Calculated properties

Crystal, Space group, System, expt., Theory, Mean atomic volume [Å³/atom]
Fe3GaSi2, "P6/mmm, No. 191", (0001)-plane biaxial strain: -0.8%, -, r2SCAN, 13.3
Rh4GaSi3, "Pm, No. 6", -, -, r2SCAN, 13.8
CaBiFeTiO6, R3, -, -, r2SCAN+U, 12.0
Zn3Al24O40, "Cm, No. 8", -, -, r2SCAN, 9.4
Sr4Hf2Ta9Fe10Sb11S4, "I-4m2, No. 119", -, -, r2SCAN, 19.6
FrClF4, "Immm, No. 71", -, -, r2SCAN, 19.9
Rb3SnBr6, "R-3, No. 148", -, -, r2SCAN+rVV10, 38.3
FeRh2Ir2, Immm, -, -, r2SCAN, 13.6
Cs3Hg2CdCl9, P-3m1, -, -, r2SCAN+rVV10, 29.1
ScInO3, "R3c, No. 161", -, -, r2SCAN, 12.2
MgPdO3, P63/mmc, -, -, AM05, 16.0
LaBiThO2, I4mm, -, -, HSE06, 21.7
Ca3Pt2Zn3, "Pnma, No. 62", -, -, r2SCAN, 21.7
LuCuSi, "P63/mmc, No. 194", -, volume = 17.33 Å³/atom (diffraction), MACE-MPA-0 (machine-learned potential), 17.3
La2Ni3CuSi4, P-4m2, -, -, r2SCAN, 16.3
GeSc2Te4, "R3m, No. 160", -, -, rev-vdW-DF2, 28.9
CmBr2, P63/mmc, -, -, r2SCAN+rVV10, 30.4
PuPt, "Cmcm, No. 63", -, -, r2SCAN, 23.2
CsNa2Sc3Se6, "Cm, No. 8", -, -, PET-OMat-S (machine-learned potential), 26.5
Sr4Al5Sn, Amm2, -, -, PBEsol, 29.5
La2NiSi2, "C2/m, No. 12", spin polarisation off, -, r2SCAN, 21.9
Au2Cu3AgIn2, "C222, No. 21", -, -, PBEsol, 15.8
Ti5AlSn2, "I4/mcm, No. 140", -, -, PBEsol, 17.6
Rb2Pu2TiS6, "C2/m, No. 12", -, -, r2SCAN+rVV10, 27.9
C6H8BN3, "Cc, No. 9", -, -, r2SCAN+D4, 9.2
HfFeGe, P63/mmc, -, -, PBEsol, 14.8
KInCl4, "I-4, No. 82", -, -, PBEsol, 32.5
RbSi, "P-43n, No. 218", -, "volume = 34.66 Å³/atom (293 K, diffraction)", r2SCAN, 35.1
RbAlP2O7, "P-1, No. 2", -, -, r2SCAN, 12.8
Rb2AlGaS4, "C2, No. 5", -, -, PBEsol, 31.3
Ga4P3Sb, I-42m, -, -, PBEsol+D3(BJ), 21.8
Ti6CP2, "P-62m, No. 189", -, -, r2SCAN, 13.5